Calculated properties

[r2SCAN meta-GGA] Zr3ZnN (zirconium zinc nitride) (space group Cmcm, no. 63): critical temperature Tc (Coulomb pseudopotential μ* = 0.10) = 2.5 K, critical temperature Tc (Coulomb pseudopotential μ* = 0.16) = 0.84 K
[HSE06 hybrid DFT] non-crystalline LaAlO3, Sb-for-Al substitution (Sb_Al), averaged over sites (remark: this method missed its lab check; a learned potential made the glass; only 1 of 6 sites gave a value): 0 → -1 charge transition level above the valence band top, atoms fixed in the relaxed structure of charge state 0 = 5.44 eV, vertical CTL (0 → -1) depth from the CBM = -0.24 eV
[r2SCAN+U] LiNiCo2F8 (lithium nickel cobalt fluoride) (space group Cmmm, no. 65): EFG asymmetry parameter η at the Co site = 0.48, Co quadrupolar coupling magnitude = 117 MHz, highest Co NQR frequency = 24.4 MHz
[r2SCAN meta-GGA] Sc5HfN6 (space group C2/m): DOS within ~0.4 eV of EF = 0.122 states/eV per atom
[r2SCAN+rVV10] C12H12ClNO5 (space group P21): principal component of the electric field gradient at the nitrogen site = -5.35 ×10²¹ V/m², EFG asymmetry parameter η at the N site = 0.51, N quadrupolar coupling magnitude = 2.64 MHz, highest N NQR frequency = 2.32 MHz, principal component of the electric field gradient at the chlorine site = 34.5 ×10²¹ V/m², EFG asymmetry parameter η at the Cl site = 0.12
[r2SCAN meta-GGA] LaVO2(IO3)4·H2O (space group P21, no. 4): principal component of the electric field gradient at the lanthanum site = 11.5 ×10²¹ V/m², EFG asymmetry parameter η at the La site = 0.40, La quadrupolar coupling magnitude = 57.4 MHz, highest La NQR frequency = 12.1 MHz, principal component of the electric field gradient at the vanadium site = -7.18 ×10²¹ V/m², EFG asymmetry parameter η at the V site = 0.70
[r2SCAN+rVV10] film of Im-3m Li(110) on I4/mcm Ta5Ge3(211): work of separation = 1.99 J/m², closest atomic contact across the interface = 2.49 Å, contact potential difference Φ(Li) − Φ(Ta5Ge3) = -1.14 eV
[optB88-vdW] rock salt SrTe: computed Eg (direct) = 2.49 eV [expt.: smallest direct gap = 3.6 eV (optical spectroscopy)]
[HISS] Cl1 Cs1 F6 (space group R-3m, no. 166), uniaxial [11-20] strain of +1%: volume per atom = 19.0 A^3/atom
[r2SCAN+rVV10] intermetallic Ca3PtSn3Bi2 (space group P-62m, no. 189): principal component of the electric field gradient at the calcium site = 0.56 ×10²¹ V/m², EFG asymmetry parameter η at the Ca site = 0.91, Ca quadrupolar coupling magnitude = 0.549 MHz, highest Ca NQR frequency = 0.107 MHz, principal component of the electric field gradient at the tin site = -12.9 ×10²¹ V/m², EFG asymmetry parameter η at the Sn site = 0.30
[r2SCAN+U+rVV10] MgNi3F8 (space group R-3m), at 600 K: median speed of heat-carrying phonons along the lowest-κ direction = 1.2 km/s, median phonon scattering time for heat-carrying modes in the direction of poorest heat conduction = 4.2 ps
[r2SCAN meta-GGA] Ti5NbBi2 (space group P-4m2): computed Eg^SOC = 0.00 eV